Simulation summary

r2SCAN gives ZnTaO3 (P-1) a r2SCAN gap without SOC of 2.10 eV.
PBEsol gives SnCdPb₄S₆ (P3̄m1, no. 164) an atomic volume of 24 Å^3/atom.
r2SCAN+U + SOC predicts that mobile electrons in Sc₂Ni₂O₇ (Fd3̄m, no. 227) (remark: The undoped crystal's own electrons and holes change the coefficient by 10 μV/K or more up to 10¹⁹ per cm³ at 900 K, and the second set's often at heavier doping and lower temperature too. Those values hang on the gap, and on giving electrons and holes the same relaxation time. HSE06 gives these bands a gap of 1.99 eV) has a thermoelectric power at 300 K and a carrier density of 1e+18 cm⁻³ of -552 μV/K, a thermoelectric power at 300 K and a carrier density of 1e+19 cm⁻³ of -355 μV/K, a thermoelectric power at 300 K and a carrier density of 1e+20 cm⁻³ of -169 μV/K and a thermoelectric power at 300 K and a carrier density of 1e+21 cm⁻³ of -49 μV/K.
r2SCAN+U shifted to the HSE06 gap predicts that VCdTlF₆ (Imma, no. 74) has an E_onset (direct absorption, α = 1/μm) of 4.57 eV, a calculated absorption edge offset above Eg of 0.92 eV, an E_onset (direct absorption, α = 10/μm) of 5.95 eV, a direct-transition absorption coefficient α(589 nm) of 0.00 per μm and an ideal PCE at 0.5 μm absorber thickness (direct transitions only) of 0.1 %.
PET-MAD-S 1.6 (machine-learned potential) predicts that Nb₂W₄C₃Si₃ (P3m1, no. 156) has a Voigt–Reuss–Hill shear modulus of 118.2 GPa, a Hill-averaged Young's modulus of 303.6 GPa, an elastic tensor component C11 of 342.3 GPa, an elastic tensor component C12 of 154.3 GPa, an elastic tensor component C13 of 184.9 GPa and an elastic tensor component C33 of 390.6 GPa.
r2SCAN+rVV10 gives C11H13NO3 (P21) a me* (⊥ bc) of 6.3 m₀ and an electron effective mass along the b axis of 38 m₀.
LDA gives Hf3Cu2Zn (P4/mmm) a mean density of states in a window of roughly ±0.2 eV centred on EF of 1.268 states/eV per atom and a maximum atom-resolved spin moment of 0.000 μ_B.
r2SCAN gives CuGaCl4 (P-42c) a phonon contribution to the Helmholtz free energy (T = 50 K) of 30 meV/atom, a phonon contribution to the Helmholtz free energy (T = 100 K) of 24 meV/atom, a phonon contribution to the Helmholtz free energy (T = 200 K) of 0.0 meV/atom, a phonon contribution to the Helmholtz free energy (T = 298 K) of -34 meV/atom, a phonon contribution to the Helmholtz free energy (T = 600 K) of -182 meV/atom and a phonon contribution to the Helmholtz free energy (T = 1000 K) of -437 meV/atom.
r2SCAN predicts that ordered Ca₄Ga₀.₂₅Al₅.₇₅O₁₃ (I4̄, no. 82) has a net magnetic moment μ of 0.0 μB per atom.
mTASK gives KTaO₃ (potassium tantalum oxide) (Pm3̄m, no. 221) (on the r2SCAN structure) a calculated Eg^dir of 3.90 eV. Experimentally, it has a smallest direct gap of 4.15 eV (295 K, spectroscopic ellipsometry).
r2SCAN gives Mg2MnN3 (Cmc21) a second-order elastic constant C44 of 87.3 GPa, a second-order elastic constant C55 of 80.5 GPa and a second-order elastic constant C66 of 54.9 GPa.
r2SCAN predicts that Tl₃HgSr₄ (I4/mmm, no. 139) has an average net Bader charge per Sr atom of 1.30 e, an average net Bader charge per Hg atom of -1.23 e and an average net Bader charge per Tl atom of -1.33 e.
r2SCAN+rVV10 gives Zn₂Au₂Sr₃Sb₄ (P3̄m1, no. 164) a N(EF) of 0.033 per eV per atom.
r2SCAN predicts that a (001) slab of Cu₂Au₃ (Immm, no. 71) (15.0 Å film) has a surface energy γ of 1.1 J/m^2. In the lab, Cu0.4Au0.6 (alloy) shows a mean surface energy of 0.91 J/m² (1123 K).
r2SCAN gives Cu₃Mn (Pm3̄m, no. 221) a ρ_calc of 8.23 g/cm3, an E_compound − E_competing phases of 51 meV/atom, a cohesive energy per atom of 3.72 eV atom⁻¹ and a N(EF) of 0.45 per eV per atom.
HSE06 predicts that IrRuBa₃LiO₉ (P6₃mc, no. 186) has a calculated band gap of 1.7 eV.
r2SCAN shifted to the HSE06 gap predicts that BaLaCuO₅B (P4bm, no. 100) has an E_onset (direct absorption, α = 1/μm) of 3.56 eV, a calculated absorption edge offset above Eg of 0.78 eV, an E_onset (direct absorption, α = 10/μm) of 3.60 eV, a direct-transition absorption coefficient α(589 nm) of 0.00 per μm and an ideal PCE at 0.5 μm absorber thickness (direct transitions only) of 0.8 %.
r2SCAN gives Ni2Pt (Pm) a ρ × λ (worst axis) of 9.21 ×10⁻¹⁶ Ω m² and a degree of spin polarization of the current of 33 %.
r2SCAN predicts that ordered In₁.₂₅Ga₀.₂₅Al₀.₅NAs (Pm, no. 6) has an atomic volume of 20 Å^3/atom.
r2SCAN gives a (010) slab of NbMnCa₂O₆ (P1, no. 1) a surface energy γ of 1.1 J/m^2.
r2SCAN+rVV10 gives PtBi2Te (Pnma) a real part of the dielectric function at 633 nm of -5.4 and an imaginary part of the dielectric constant at a wavelength of 633 nm of 32.
r2SCAN predicts that a (100) slab of Mn₇LaO₁₂ (Im3̄, no. 204) (terminated by a half layer of O, with 2 O and 4 Mn beneath and, on the other side, terminated by a half layer of O, with LaMn₃O₄ beneath) has an average surface energy of 1.50 J/m^2 and a mean surface stress (fxx + fyy)/2 (tension positive) of 2.4 N/m.
r2SCAN gives Tb4FeGa12 (Im-3m) a ħω_p (intraband, unscreened) of 4.08 eV, a position of the lowest plasmon resonance of 14.46 eV, a plasmonic FOM (−Re ε/Im ε) at 633 nm of 0.14, a solar absorptivity of the opaque material of 34 %, a T_vis of a 10 nm film of 16 % and a mean interband ε″ (800–2500 nm) of 52.
r2SCAN+U gives CrLi₂O₃ (Fddd, no. 70) a largest atomic magnetic moment of 1.67 μ_B, a μ0M of 0.00 T and an energy of the lowest non-ferromagnetic order relative to the ferromagnetic state of -9 meV per magnetic atom.